First-principles data

Rb3PtP2 (C2/c) by r2SCAN+rVV10 → energy above the convex hull 53 meV/atom, cohesive energy (E_coh) 3.13 eV per atom, density of states at the Fermi energy 0.13 per eV per atom, bare Sommerfeld coefficient 1.80 mJ/(mol K²), crystal density 4.57 g/cm³, heat of formation with spin-orbit effects included -0.501 eV per atom
CeFe2Al10 (Cmcm) by r²SCAN → energy above the convex hull 0.0 meV/atom, cohesive energy (E_coh) 4.09 eV per atom, density of states at the Fermi energy 0.25 per eV per atom, bare Sommerfeld coefficient 7.5 mJ/(mol K²), crystal density 4.27 g/cm³ [expt.: Sommerfeld coefficient 14 mJ/(mol K²) (towards 0 K, from the heat capacity, on a polycrystal)]
tetragonal MnPd₅As (P4/mmm) by r²SCAN → energy above the convex hull 0.0 meV/atom, cohesive energy (E_coh) 4.25 eV per atom, density of states at the Fermi energy 0.24 per eV per atom, bare Sommerfeld coefficient 4.06 mJ/(mol K²), crystal density 10.09 g/cm³
hexagonal BaGaSn (P6₃/mmc) by r²SCAN → energy above the convex hull 0.0 meV/atom, cohesive energy (E_coh) 3.39 eV per atom, density of states at the Fermi energy 0.44 per eV per atom, bare Sommerfeld coefficient 3.12 mJ/(mol K²), crystal density 5.65 g/cm³, heat of formation with spin-orbit effects included -0.675 eV per atom